Simulation summary

LAK predicts that anatase TiO2 has an atomic volume of 12 Å³ per atom. Measurements on it find a volume of 11.17 Å³/atom (diffraction). r2SCAN+rVV10 with HSE06 band edges predicts that a Ge atom occupying a Sb lattice site in barium silver antimonide (Ba2AgSb) (Fm-3m) (growth conditions most conducive to defect formation) has a defect formation energy ΔH_D,q (q = 0, E_F = E_V) of 0.56 eV and a defect formation energy ΔH_D,q (q = -1, E_F = E_V) of 0.56 eV. HSE06 predicts that HgVSbCl6 (P312) has a calculated energy gap of 1.4 eV. r2SCAN+rVV10 gives Rb2GeI2Cl2 (I4/mmm) a calculated E_g^dir (with SOC) of 1.58 eV. r2SCAN gives the (010) surface plane of magnesium zinc oxide (MgZn2O3) (Cc) (top layer MgZnO2, then Zn2O2) a surface energy per unit area of 1.3 J/m^2. r2SCAN+rVV10 predicts that Cs(NH3)OH (P21/c) has a shortest O–H bond length of 0.97 Å, a shortest N–H bond length of 1.03 Å and a shortest Cs–O bond length of 2.96 Å. LAK predicts that spinel FeCr2S4 (Fd-3m) has a cell parameter a of 10.144 Å. When FeCr2S4 (Fd-3m) is measured, a = 9.998 Å (295 K, high-resolution synchrotron powder diffraction). r2SCAN+U predicts that sodium iron molybdenum oxide (NaFe4Mo5O20) (P-1) has a max. atomic-sphere spin moment m_s of 3.98 Bohr magnetons. r2SCAN+U and HSE06 gives Ho2NiB4O10 (P21/c) a frequency of the strongest IR mode of 1146 1/cm, an intensity of the strongest infrared line of 4163 km/mol, an infrared intensity sum of 15471 km/mol and a highest polar longitudinal optical phonon frequency of 1327 1/cm. r2SCAN predicts that barium ruthenium zinc phosphide (BaRuZnP) (P4/nmm) has a ⟨V_Bader⟩(Ba) of 29.0 Å³, a ⟨V_Bader⟩(Ru) of 16.6 Å³, a ⟨V_Bader⟩(Zn) of 29.1 Å³ and a ⟨V_Bader⟩(P) of 21.0 Å³. r2SCAN predicts that the Ca-Pt-In-Sn compound CaPtInSn (Cmc21) has a density of states at the Fermi level of 0.29 per eV per atom. r2SCAN predicts that molybdenum chromium aluminum boride (MoCrAl2B2) (Amm2) has a density of states at the Fermi level of 0.24 per eV per atom.